First-principles data

Calculations on cerium copper hafnium nitride (CeCuHf2N4) in Cmcm, No. 63 with MACE-MPA-0 (machine-learned potential) yield an average volume per atom of 12.2 Å³/atom.
When Cs (Im-3m) is measured, the volume is 110.45 Å³/atom (5 K, diffraction). With r²SCAN, we obtain for fcc Cs an average volume per atom of 124.5 Å³/atom.